Calculated properties

When Ir3GaC [Pm-3m] is calculated with SOGGA, the VRH Poisson's ratio is 0.417, the vL (polycrystal) is 4.688 km/s, the isotropic aggregate VS is 1.764 km/s and the ΘD (elastic) is 252.2 K. We ran r²SCAN on orthorhombic Nb₂VIr₅ [Amm2] and found that its VRH Poisson's ratio is 0.274, its vL (polycrystal) is 5.522 km/s, its isotropic aggregate VS is 3.079 km/s and its ΘD (elastic) is 414.9 K. When cubic scandium monophosphide [Fm-3m] (on the lattice of GaP) is calculated with r²SCAN, the VRH Poisson's ratio is 0.269, the vL (polycrystal) is 8.463 km/s, the isotropic aggregate VS is 4.754 km/s and the ΘD (elastic) is 615.9 K. In experiments on BaSi2 (Pnma), the longitudinal speed of sound is 4.1 km/s (measured sound velocity) and the Debye temperature is 260 K. When BaSi2 [P4332] is calculated with r²SCAN, the VRH Poisson's ratio is 0.225, the vL (polycrystal) is 5.095 km/s, the isotropic aggregate VS is 3.035 km/s and the ΘD (elastic) is 340.0 K. When cubic V₂MoIr [Fm-3m] is calculated with optB86b-vdW, the VRH Poisson's ratio is 0.310, the vL (polycrystal) is 5.997 km/s, the isotropic aggregate VS is 3.145 km/s and the ΘD (elastic) is 435.9 K. When rhombohedral AlIrF₆ [R-3] is calculated with r²SCAN (remark: doubtful: two programs disagree under PBEsol), the VRH Poisson's ratio is 0.186.